At the HSE06 level, geikielite (MgTiO3) [No. 148] (remark: without LO-TO splitting) shows a highest zone-center phonon of 727 cm⁻¹. As measured, it has a highest zone-centre phonon of 714 cm⁻¹ (powder, 293 K, Raman spectroscopy).
According to PBEsol, half-Heusler ScNiSb (remark: without LO-TO splitting) has a highest zone-center phonon of 247 cm⁻¹.